Computed values

Q: What does r2SCAN+rVV10 give for silver copper vanadium telluride (AgCu2VTe4) [P-42m, no. 111]?
A: The static ε_r is 10.8.

Q: What does HSE give for Ba2SbCl [R-3m, no. 166]?
A: The calculated band gap E_g is 1.40 eV.

Q: What does r²SCAN give for calcium magnesium nitride (Ca2MgN2) [Pbcn, no. 60]?
A: The mass density is 2.90 g/cc, the formation energy ΔE_cp relative to the most competing phases is 39 meV atom⁻¹ and the E_coh per atom is 4.02 eV/atom.

Task: estimate the GGA-PBEsol result for calcium magnesium tungsten oxide (Ca2MgWO6) [R3, no. 146].
Answer: ion-clamped dielectric constant 4.41, lowest optical phonon frequency at Γ 101 cm⁻¹, ω_max(Γ) with LO–TO splitting 829 cm⁻¹ and mean wavenumber of the polar vibrational modes 164 cm⁻¹

Task: estimate the r²SCAN result for lead fluoride (PbF2) [P-62m, no. 189].
Answer: ΔE_f -2.54 eV/atom
Experiment gives PbF2 (phase not stated) a formation enthalpy of -158.5 kcal/mol, or -2.291 eV/atom (single crystal, 298 K).

Q: What does r²SCAN give for cesium tantalum vanadium oxide (CsTaVO5) [C2/m, no. 12]?
A: The net magnetization is 0.00 μ_B/atom.

Task: estimate the GGA-PBE result for a (11-20) slab of lanthanum tungsten oxide (La2WO6) [R-3, no. 148] (film 9.6 angstroms in thickness).
Answer: surface ionisation energy 5.80 eV

Q: What does GGA-PBEsol give for fcc Zr?
A: The unit cell dimension a is 4.466 Å, the mass density is 6.801 g/cc, the mean nearest-neighbour distance is 3.158 Å and the average distance from Zr to its 12 nearest neighbors is 3.158 Å.
As measured, Zr (hexagonal, P63/mmc) has a density of 6.49 g/cm³.

Q: What does r²SCAN give for lithium strontium silicide (Li4SrSi2) [R-3m, no. 166]?
A: The net magnetization is 0.00 μ_B/atom.

Q: What does diffusion Monte Carlo on cohesion (with LDA's fixed nodes, against r2SCAN) give for magnesium boride (MgB7) [Imma, no. 74]?
A: The DMC correction to the cohesive energy is -0.18 eV/atom.

Q: What does GGA-PBEsol give for platinum tin oxide (PtSnO2) [R-3m, no. 166]?
A: The mass density is 9.908 g/cc, the mean nearest-neighbour distance is 2.062 Å, the unit cell dimension a is 3.264 Å, the c-axis length is 18.84 Å and the average of the 6 shortest interatomic distances from the Sn site is 2.193 Å.

Task: estimate the GGA-PBE result for strontium platinum aluminum silicide (SrPt3AlSi) [P-6m2, no. 187].
Answer: calculated band gap E_g 0.00 eV

Q: What does r2SCAN, for the best-conducting or the mean polarisation give for the Y-Pt-Al compound YPt2Al2 [P4/nmm, no. 129]?
A: The lowest plasmon energy for the electric field along the most conductive direction or averaged over directions is 16.25 eV.

Q: What does r2SCAN+rVV10 give for thallium yttrium selenide (TlYSe2) [R-3m, no. 166]?
A: The calculated band gap E_g is 1.46 eV.

Task: estimate the GGA-PBE result for D022 VAl3 [I4/mmm, no. 139] (+1.5% axial strain in the [110] direction) (remark: doubtful).
Answer: electronic density of states near the Fermi level (within about 0.2 eV) 0.204 states/eV per atom

Task: estimate the HSE result for zinc-blende BeS [F-43m, no. 216] (at a pressure of 3 GPa).
Answer: calculated minimum direct band gap 6.850 eV

Task: estimate the GGA-PBEsol result for the Li-Mo-Cr-Al compound LiMoCrAl5 [P4/mmm, no. 123].
Answer: calculated band gap E_g 0.00 eV

Task: estimate the HSE result for cesium thallium tantalum selenide (CsTl2TaSe4) [I-42m, no. 121].
Answer: calculated band gap E_g 3.05 eV

Task: estimate the HSE result for orthorhombic BaF2 [Pnma, no. 62].
Answer: ΔE_f -4.00 eV/atom
When BaF2 (Fm-3m) is measured, the formation enthalpy is -287.9 kcal/mol (298 K).

Q: What does optB86b-vdW give for wolframite-type InTaO4?
A: The calculated band gap E_g is 3.62 eV.

Task: estimate the GW (G0W0@PBE) result for Janus SnSSe [P3m1] (-0.8% biaxial strain in the (0001) plane).
Answer: calculated minimum direct band gap 2.013 eV

Q: What does r2SCAN+U give for FeVO2(OH)2 [Fdd2]?
A: The maximum magnetic moment on an individual atom is 3.95 μB, the saturation magnetic polarisation J_s is 0.00 T and the energy advantage of parallel spin alignment over the best alternative arrangement is -87 meV per magnetic atom.

Q: What does SevenNet-0 (machine-learned potential) give for L12 TiPd3 [Pm-3m] (-1.6% uniaxial strain along [001])?
A: The ΔE vs. the undeformed cell is 1.195 meV atom⁻¹ and the uniaxial stress (tension positive) is -1.552 GPa.

Task: estimate the GGA-PBEsol result for magnesium zinc oxide (MgZn2O3) [I-4m2, no. 119].
Answer: ΔE_f -1.89 eV/atom

Q: What does r²SCAN give for neodymium tantalum oxide (NdTaO4) [P2_1/c, no. 14]?
A: The ion-clamped dielectric constant is 4.66, the lowest optical phonon frequency at Γ is 47 cm⁻¹, the ω_max(Γ) with LO–TO splitting is 862 cm⁻¹ and the mean wavenumber of the polar vibrational modes is 124 cm⁻¹.
In experiments on NdTaO4 (M-type fergusonite, I2/a, C2/c), the electronic permittivity is 4.57 (ceramic, 300 K, infrared reflectivity fit).

Task: estimate the r²SCAN result for lutetium manganese boride (LuMn2B2) [I4/mmm, no. 139].
Answer: net magnetization 0.00 μ_B/atom

Q: What does HSE give for CuAlSeS [Pmm2, no. 25]?
A: The cell volume per atom is 20.2 Å^3/atom.

Task: estimate the GGA-PBEsol result for a sheet of SnCdSSe (+0.8% biaxial strain in its plane).
Answer: calculated minimum direct band gap 0.714 eV

Task: estimate the r2SCAN+rVV10 result for Cs3InGe3Cl12 [R3m, no. 160].
Answer: lowest optical phonon frequency at Γ 24 cm⁻¹, ω_max(Γ) with LO–TO splitting 321 cm⁻¹ and mean wavenumber of the polar vibrational modes 73 cm⁻¹

Task: estimate the GFN1-xTB (tight binding) result for β-Sn [I4_1/amd, no. 141] ((001) in-plane biaxial strain of +2.4%).
Answer: ΔE vs. the undeformed cell 20.59 meV atom⁻¹ and avg. in-plane stress (+ = tension) 5.897 GPa

Q: What does r2SCAN+rVV10 give for cesium sodium palladium chloride (Cs2NaPdCl6) [I4/mmm, no. 139]?
A: The maximum magnetic moment on an individual atom is 0.52 μB, the saturation magnetic polarisation J_s is 0.00 T and the energy advantage of parallel spin alignment over the best alternative arrangement is -5 meV per magnetic atom.

Q: What does r2SCAN+rVV10 give for sodium silver antimonide (Na2AgSb) [P6_3/mmc, no. 194]?
A: The ΔE_f is -0.40 eV/atom.